Simulation summary

| formula | symmetry | case | theory | volume [Å³/atom] | measured |
|---|---|---|---|---|---|
| monoclinic C31H19N3 | Cc, monoclinic | (001) biaxial strain, ε = -1% | PET-OMAD-S+D3(BJ) (machine-learned potential) | 10 | unstrained C31H19N3 (Cc): volume = 10.31 Å³/atom (102 K, diffraction) |
| Ge5C3 | R3m | - | MACE-MPA-0 (machine-learned potential) | 16 | - |